DFT results

Q: What does hybrid DFT (HSE06) give for O-site C in monoclinic Bi₂TeO₆ (P2₁/c) (site multiplicity 4, Wyckoff letter e, coordinates 0.31 0.15 0.01)?
A: The (4+/3+) thermodynamic transition level above the valence band edge is 2.70 eV, the (4+/3+) thermodynamic transition level below the conduction band edge is 2.22 eV, the (+/2-) thermodynamic transition level above the valence band edge is 3.16 eV and the (+/2-) thermodynamic transition level below the conduction band edge is 1.76 eV.

Q: What does SevenNet-0+D3(BJ) (machine-learned potential) give for rhombohedral Cd₂InSbO₆ (R3)?
A: The formation enthalpy is -1.46 eV/atom.

Q: What does PBE0 give for Ge on Si's site next to Sn on Si's site in α-quartz SiO2 (P3221)?
A: The (0/-) thermodynamic transition level above the valence band edge is 6.48 eV.

Q: What does hybrid DFT (HSE06) give for orthorhombic AgGaTeS (I2₁2₁2₁)?
A: The ε_inf is 7.25, the refractive index is 2.69, the refractive index anisotropy (Δn) is 0.065, the sub-bandgap reflectance is 0.210 and the optical polarizability is 16.3 Å³ per formula unit.

Q: What does r²SCAN+rVV10 give for I4₁/a BaWO₄(101) with a P6₃/mmc Ru(0001) overlayer?
A: The shortest interatomic distance across the interface is 2.28 angstrom and the interface dipole (ID) is 3.07 eV.

Task: estimate the r²SCAN+rVV10 result for triclinic InSe₃ (P1).
Answer: CBM effective mass 0.33 m_e

Q: What does DFT (PBEsol) give for Cu5Ge (R32) (+1.6% biaxial strain in the (0001) plane)?
A: The lowest zone-centre optic mode frequency (negative when imaginary) is 111.3 cm^-1.

Task: estimate the MS2 result for Nb₂AlC MAX phase (P6₃/mmc).
Answer: bulk modulus 185 GPa
When it is measured, the bulk modulus is 208 GPa (powder, synchrotron X-ray diffraction in diamond-anvil cell).

Task: estimate the r²SCAN+rVV10 with HSE06 band edges result for the PtSTe/W₀.₇₅Mo₀.₂₅S₂ vdW heterojunction (remark: this method failed a lab check: barrier for holes).
Answer: valence band offset of W0.75Mo0.25S2 with respect to PtSTe -0.924 eV

Q: What does DFT (r2SCAN) give for La2AlN3 (C2/c)?
A: The conduction-band Fröhlich electron–phonon coupling constant is 1.96, the polaron binding energy for electrons is 119 meV, the electron effective mass including polaronic renormalisation is 2.0 m_e and the effective LO phonon energy ħω_LO is 59 meV.

Q: What does r²SCAN+rVV10 give for orthorhombic RuIBr₂ (Amm2)?
A: The Fermi-level DOS projected onto Ru 4d orbitals (per eV per Ru atom) is 0.69, the Fermi-level DOS projected onto I 5p orbitals (per eV per I atom) is 0.41 and the Fermi-level DOS projected onto Br 4p orbitals (per eV per Br atom) is 0.12.

Task: estimate the DFT (r2SCAN) result for tetragonal Pt₂Cu₅Ni (I4/mmm) (+2% equibiaxial strain in (100), other strain components zero) (remark: doubtful: the average over energy may be far from the value at the Fermi level itself, and can even change the other way).
Answer: density of states N(E) averaged over approximately EF ± 0.2 eV 0.680 states/eV per atom